SrAg$_6$As$_2$ (P4/mmm, #123), under 3 GPa pressure | vdW-DF2 | density of states within about 0.2 eV of the Fermi level: 0.317 states/eV per atom
Sr$_2$SnSb$_2$ (P4/mbm, #127) | r²SCAN+rVV10 | density: 5.53 g/cm³
Co$_2$RhPt (P4/mmm, #123) | DFT-r2SCAN | nearest neighbours (Co–Pt): 2.63 Å | nearest neighbours (Co–Rh): 2.63 Å
(0001)-oriented Cd$_3$(OH)$_2$Cl$_4$ surface (R-3m, #166) | HSE06, as a correction to r²SCAN+rVV10 | surface ionisation energy by HSE06: 9.01 eV | surface electron affinity by HSE06 at the most stable face: 7.10 eV
non-crystalline C$_{38}$Si$_{38}$H$_{24}$ (2.109 g/cc) | r²SCAN+rVV10 (remark: a learned potential made the glass) | electronic dielectric constant: 5.43 | static dielectric constant: 8.09
Y$_2$RuZn$_3$ (R-3m, #166) | DFT-r2SCAN | colour CIELAB (L*): 79 | colour CIELAB (a*): 0.00 | colour CIELAB (b*): -2 | colour CIELAB (C*): 2
ZrVS3Te (P3m1) | vdW-DF2 | formation energy: -1.06 eV/atom
Ag1 As1 O5 Sn1 (No. 15) | r²SCAN with HSE06 band edges (remark: only lower bounds) | p type limit above valence band: 0.40 eV | n type limit below conduction band: 0.30 eV
Sn$_2$S$_3$Te (Pm, #6), lattice fixed to that of W$_2$S$_3$Te | HSE06+D3(BJ) | density of states within about 0.2 eV of the Fermi level: 0.255 states/eV per atom
monocalcium aluminate (P2$_1$/m, #11), aluminum-site silicon, on the 2e position, fractional coordinates 0.84, 0.25, 0.89 | r²SCAN with HSE06 band edges (remark: further charges may be stable) | unpaired electrons (charge +1): 0.00 | unpaired electrons (charge 0): 1
barium thiosilicate (Pnma, #62), free carriers (electrons) | r²SCAN + spin-orbit coupling | Seebeck coefficient at 300 K (doping 1e+18 per cm³): -549 μV/K | Seebeck coefficient at 300 K (doping 1e+19 per cm³): -352 μV/K | Seebeck coefficient at 300 K (doping 1e+20 per cm³): -165 μV/K
hexagonal vanadium diboride | revTPSS | volume: 7.7 Å³/atom; vs measured: volume 7.93 Å³/atom (295 K, diffraction)
Mg$_3$Zn$_5$O$_8$ (R3m, #160) | DFT-HSE06 | calculated widest gap near the Fermi level: 2.850 eV | calculated gap between filled and empty levels: 2.850 eV
Zr$_6$FeNi (Amm2, #38) | DFT-r2SCAN | shear modulus: 32.2 GPa | Young's modulus: 87.2 GPa | Poisson ratio: 0.35 | density: 6.84 g/cm³ | hydrostatic bulk modulus: 99.4 GPa | universal anisotropy index: 0.42
C$_{12}$H$_8$N$_4$NiO$_2$ (P2$_1$/c, #14) | r²SCAN+rVV10 | elastic constant (C44): 41.9 GPa | elastic constant (C55): 23.4 GPa | elastic constant (C66): 15.6 GPa | elastic constant (C15): 20.9 GPa | elastic constant (C25): 22.7 GPa | elastic constant (C35): 27.8 GPa
ScInTe$_2$ (R3m, #160) | r²SCAN+rVV10 | states at Fermi level with spin-orbit coupling: 0.09 per eV per atom
B$_5$P$_2$AsBi$_2$ (C2, #5), under 20 GPa pressure | WC | calculated band gap: 0.80 eV
K$_2$HgSnI$_6$ (R3, #146) | r²SCAN+rVV10 | mean Bader charge (K): 0.84 e | mean Bader charge (Hg): 0.46 e | mean Bader charge (Sn): 0.95 e | mean Bader charge (I): -0.52 e
Pb$_{0.756}$Ge$_{0.244}$Se (Fm-3m, #225), statistically disordered mixed crystal | r²SCAN+rVV10 (remark: The cell didn't keep the structure that is given, since the atoms of one kind of site moved 0.10 Å together, so its values are those of a distorted form) | formation energy: -0.53 eV/atom
Zn7Be5Si6O24 (P1) | DFT-HSE06 | formation energy: -2.45 eV/atom
Br1 Cl3 Cs1 Re1 (No. 40) | r²SCAN+rVV10 | electron density of states mass: 11 m_e | effective density of conduction states at 300 K: 9.1e+20 per cm³ | distance to the next conduction band: 0.00 eV | hole mass: 42 m_e | hole density of states mass: 11 m_e | effective density of valence states at 300 K: 9.6e+20 per cm³
Y$_2$Rh$_5$Zn$_2$Sb (P4/mbm, #127) | DFT-r2SCAN | states at the Fermi level per eV per atom of its element (Y 4d): 0.34 | states at the Fermi level per eV per atom of its element (Rh 4d): 0.44 | states at the Fermi level per eV per atom of its element (Zn 3d): 0.015 | states at the Fermi level per eV per atom of its element (Sb 5s): 0.058 | states at the Fermi level per eV per atom of its element (Sb 5p): 0.36
YFeO$_4$ (I4$_1$/amd, #141) | r²SCAN+U | electron density of states mass: 3.1 m_e | effective density of conduction states at 300 K: 1.4e+20 per cm³ | distance to the next conduction band of its spin: 0.00 eV | distance to the conduction bottom of the other spin: 0.97 eV | hole mass: 1.1 m_e | hole density of states mass: 0.79 m_e
Ti$_8$GaGe$_2$ (C2/m, #12) | DFT-r2SCAN | elastic constant (C44): 91.5 GPa | elastic constant (C55): 42.6 GPa | elastic constant (C66): 100 GPa | elastic constant (C15): 5.1 GPa | elastic constant (C25): 24.6 GPa | elastic constant (C35): -16.6 GPa
PbGe(BO$_3$)$_2$ (R-3, #148) | DFT-r2SCAN | electron mass (in the ab plane): 0.54 m_e | electron mass (along c): 0.88 m_e
Bi$_2$CuPdO$_6$ (P2$_1$/c, #14) | DFT-r2SCAN | energy above hull: 60 meV/atom | cohesive energy: 3.88 eV/atom | density: 8.97 g/cm³ | formation energy with spin-orbit coupling: -0.828 eV/atom
Sc$_5$C$_3$N (P6$_3$mc, #186), +4.5% shear, axes [0001] and [1-100] | SOGGA (remark: doubtful: differences from other cells or methods may come from unequal k-meshes, smearings or other settings) | lowest optical phonon at the zone centre (negative if imaginary): 33.08 cm⁻¹
AgTiTe$_3$ (P2$_1$/m, #11) | r²SCAN+rVV10 | absorption of a small sphere in water (400 to 700 nm): 22 μm²/μm³ | absorption of a small sphere in water (700 to 1350 nm): 7.9 μm²/μm³
AgAu$_5$Zn$_2$ (Immm, #71) | DFT-r2SCAN | states at the Fermi level per eV per atom of its element (Ag 4d): 0.039 | states at the Fermi level per eV per atom of its element (Au 5d): 0.082 | states at the Fermi level per eV per atom of its element (Zn 3d): 0.004
Na10O3Cl4 (I4/mmm) | DFT-r2SCAN | formation energy: -1.69 eV/atom
Y$_2$PtTe (R3m, #160) | DFT (LDA) | formation energy: -1.29 eV/atom
Ca$_8$AgAu$_2$ (Cm, #8) | DFT-r2SCAN | field gradient Vzz (Ag): 4.55 ×10²¹ V/m² | field gradient's asymmetry (Ag): 0.70